Calculated properties

| compound | space group | system | method | remark | result | experiment |
|---|---|---|---|---|---|---|
| Mg2CdZnSe4 | Cm | - | HSE06 | - | calculated direct band gap 2.600 eV | - |
| ordered Hf0.8Zr0.2S2 | C2/m, No. 12 | sheared by +4.5% between the [010] and [001] axes | evGW0@r²SCAN | - | calculated direct band gap 2.045 eV | - |
| GeO8SiZn4 | C2/m, No. 12 | - | WC | - | calculated direct band gap 1.722 eV | - |
| K3NaCl8F4 | I4/mmm | - | r2SCAN | - | calculated direct band gap 2.611 eV | - |
| chalcopyrite AgGaS2 | I-42d | - | LDA | - | calculated direct band gap 0.942 eV | band gap 2.6 eV (chalcopyrite, direct, approximate) |
| NaTlCdS2 | C2/m | - | optB88-vdW | - | calculated direct band gap 1.244 eV | - |
| FeSi-type ruthenium monosilicide | - | uniaxial [110] strain of -0.5% | HSE06 | - | calculated direct band gap 0.872 eV; E(ε) − E(0) 0.347 meV per atom; applied uniaxial stress (σ > 0 for tension) -1.738 GPa | unstrained RuSi (P213): band gap 0.31 eV (activated resistivity) |
| Rb2TeO3 | P321 | - | DD-r²SCANH | - | calculated direct band gap 6.735 eV | - |
| HgMgS3SeZn2 | Cm, No. 8 | - | TASK | - | calculated direct band gap 2.293 eV | - |
| AlGa3PSb3 | Cm, No. 8 | +1% isotropic strain within the (010) plane | r²SCAN+D4 | - | calculated direct band gap 0.369 eV | - |
| Li7TaO6 | R3 | - | rVV10 | - | calculated direct band gap 4.715 eV | - |
| C4H4O2 | P21 | - | evGW@r²SCAN | - | calculated direct band gap 8.011 eV | - |
| Cu2K2SSe | Amm2, No. 38 | - | TASK | - | calculated direct band gap 2.400 eV | - |
| yttrium lutetium aluminum oxide (Y2LuAlO6) | R-3, No. 148 | - | HSE06 | - | calculated direct band gap 5.859 eV | - |
| ordered CdSe0.5Te0.5 | I-42d, No. 122 | - | HSE06 | - | calculated direct band gap 1.407 eV | - |
| In2Ga2AsSbP2 | Pm | at 2 GPa | PBEsol | doubtful: the gap is so narrow that the bands may be crossed or inverted | calculated direct band gap 0.047 eV | - |